DFT results

C30H28N4 (P-1) / r2SCAN+rVV10 / me* (16° from [01−1]) 1.2 m₀ / effective mass mn* for electrons 14° away from the a axis 2.8 m₀ / me* (32° from [111]) 15 m₀
ZrMoSn2S8 (C2/m) / HSE06 hybrid DFT / formation energy per atom -0.7 eV/atom
AgCu(SO4)2 (C2/m) / r2SCAN meta-GGA (remark: without LO-TO splitting) / top zone-centre optical mode 1153 1/cm; vs measured: AgCu(SO4)2 (P21/c): highest zone-centre phonon = 1196 cm⁻¹ (powder, Raman)
Rh2WO6 (P42/mnm) / r2SCAN+SOC (remark: The undoped crystal's own electrons and holes change the coefficient by 10 μV/K or more up to 10²⁰ per cm³ at 300 K, up to 10²¹ at 600 K and up to 10²¹ at 900 K, and the second set's often at heavier doping and lower temperature too. Those values, of which some even have their sign reversed, hang on the gap, and on giving electrons and holes the same relaxation time. r2SCAN usually makes a gap too narrow. HSE06 gives these bands a gap of 1.21 eV) / intrinsic Seebeck coefficient at 300 K with DOS scattering -119 uV/K / intrinsic Seebeck coefficient at 600 K with DOS scattering -91 uV/K / intrinsic Seebeck coefficient at 900 K with DOS scattering -76 uV/K
Sr3BPO3 (P63/mmc) / r2SCAN meta-GGA / total (electronic + ionic) dielectric constant 12
Ga2AmCl8 (P2/c) / r2SCAN+rVV10 / Ga 4s PDOS per atom integrated over occupied states 0.6 / occupied Ga 4s band centre relative to the VBM -8.89 eV / Ga 4p PDOS per atom integrated over occupied states 1.2 / Am 6d PDOS per atom integrated over occupied states 1.0 / Am 5f PDOS per atom integrated over occupied states 7.0 / occupied Am 5f band centre relative to the VBM -0.10 eV
YCu2Si2(001) surface (I4/mmm), terminated by half a plane of Y over Si / r2SCAN meta-GGA / perpendicular relaxation of the outermost yttrium atoms away from the slab's central plane -0.36 Å
4H-SiC, Ni_{i} defect / HSE06 hybrid DFT (remark: further charges may be stable) / zero-phonon line energy E_ZPL for capture of an electron by the defect with charge +1 2.47 eV / relaxation energy for electron capture in charge state +1 0.39 eV / mean energy of the phonons coupled to electron capture by a center of charge +1 92 meV / HR factor S, lower limit (e⁻ capture, charge state +1) 4.2 / classical barrier height Eb for radiationless electron capture at defect charge +1 2.82 eV / Eem (radiative e⁻ capture, initial charge +1) 2.09 eV
TiPtZn2 (P21/m) / r2SCAN meta-GGA / electric field gradient Vzz at Ti -1.82 ×10²¹ V/m² / ηQ(Ti) 0.08 / abs(CQ) for Ti 10.9 MHz / max. NQR freq. (Ti) 2.32 MHz
WMoP2Sb2 (Cm), +1.2% (001) biaxial strain / DFT (PBEsol) / volume 18 Å3/atom
NdPO4 (P21/c) / r2SCAN meta-GGA / average Bader volume of Nd 15.8 Å^3 / average Bader volume of P 2.7 Å^3 / average Bader volume of O 13.8 Å^3
SrY2O4 (Cmcm), at a temperature of 300 K / r2SCAN meta-GGA / intragrain lattice thermal conductivity along a for a grain size of 100 nm 8.9 W m-1 K-1 / intragrain lattice thermal conductivity along b for a grain size of 100 nm 4.7 W m-1 K-1 / κL ∥ c (within one 100 nm grain) 3.8 W m-1 K-1